When NbCu$_3$ (Fm$\bar{3}$m) is calculated with PBEsol, the formation energy per atom is 0.08 eV atom⁻¹.
When LaH2 (Fm-3m) is measured, the volume is 15.17 Å³/atom (diffraction). When cubic lanthanum dihydride is calculated with HSE06, the cell volume per atom is 15.0 A^3/atom.
We ran r2SCAN on Mg$_6$S$_3$SeTe$_2$ (Cm) (remark: doubtful) and found that its hole effective mass (harmonic mean over directions) is 0.607 m0.
We ran r2SCAN on ScCu2AgGa2 (P-3m1) and found that its magnitude of the Cu quadrupole coupling constant is 14.2 MHz, its highest zero-field quadrupole resonance frequency of the Cu nuclei is 7.11 MHz, its electric field gradient V$_{zz}$ at Ag is -2.45 ×10²¹ V/m², its electric field gradient asymmetry η at the silver nucleus is 0.00, its electric field gradient V$_{zz}$ at Ga is 9.19 ×10²¹ V/m² and its electric field gradient asymmetry η at the gallium nucleus is 0.00.
When Mg(VO)$_2$(PO$_4$)$_2$ (P2$_1$/c) (temperature: 600 K) is calculated with r2SCAN+U, the phonon thermal conductivity along the a axis is 4.1 W m-1 K-1, the lattice thermal conductivity along [010] is 2.9 W m-1 K-1 and the κ$_{ph}$ ∥ c is 2.6 W m-1 K-1.
When a cubic TiN (100)/cubic TmAu (110) junction is calculated with r2SCAN+rVV10, the work of interfacial separation is 1.75 J m-2, the minimum atom–atom distance between film and substrate is 2.35 angstrom and the contact potential difference Φ(TiN) − Φ(TmAu) is -0.79 eV.
When V$_{Bi}$ in Bi$_2$GeS$_4$ (R$\bar{3}$m) is calculated with r2SCAN+rVV10 with HSE06 band edges (remark: further charges may be stable; By its imaginary polar vibration the perfect crystal would distort at 0 K, and these numbers are for the undistorted form), the transition level ε(3+/3−) measured from the VBM is 0.35 eV and the transition level ε(3+/3−) measured down from the CBM is 0.87 eV.
We ran r2SCAN on Cu3AsSe4 (I-42m) (+1.6% uniaxial strain along [001], other dimensions held) (remark: without LO-TO splitting) and found that its highest optical phonon frequency at Γ is 221 cm⁻¹.
We ran r2SCAN on Sr$_2$Au$_7$Ge (P$\bar{4}$m2) and found that its electric field gradient V$_{zz}$ at Sr is 4.37 ×10²¹ V/m², its electric field gradient asymmetry η at the strontium nucleus is 0.15, its magnitude of the Sr quadrupole coupling constant is 32.2 MHz, its highest zero-field quadrupole resonance frequency of the Sr nuclei is 5.36 MHz, its electric field gradient V$_{zz}$ at Ge is -9.61 ×10²¹ V/m² and its electric field gradient asymmetry η at the germanium nucleus is 0.00.
When W8CoNi (P4/m) (1 + 1 superlattice) is calculated with PET-OMat-S (machine-learned potential), the formation energy per atom is 0.20 eV atom⁻¹.
When Bi2SnGeSb2Te8 (Pm) is calculated with LDA (remark: doubtful: it includes the strain energy of another functional's geometry), the formation energy per atom is -0.17 eV atom⁻¹.
We ran PBEsol on neutral V$_{Ti}$ (site 2 of 5) in Ti$_{12}$PtIn$_3$ (P4/mmm) (32-atom host supercell) and found that its electronic density of states near the Fermi level (within about 0.4 eV) is 1.324 states/eV per atom.
In experiments on FeCr2O4 (Fd-3m), the bulk modulus is 203.3 GPa (chromite, spinel, single crystal, 298 K, adiabatic). When spinel ferrous chromite is calculated with rVV10, the B$_0$ is 180 GPa.
We ran r2SCAN on RhIr$_2$ (Immm) and found that its N(E$_F$) is 0.92 per eV per atom.
When KLiZnS$_2$ (I$\bar{4}$m2) is calculated with HSE06+BSE, the index of refraction n at a wavelength of 589 nm accounting for electron-hole attraction is 2.300.
We ran r2SCAN+SOC on MoS2 (R-3m) (on the lattice of NbS2) and found that its electronic density of states near the Fermi level (within about 0.2 eV) is 0.426 states/eV per atom and its Fermi-surface average of v$_F$ is 3.184 10⁵ m/s.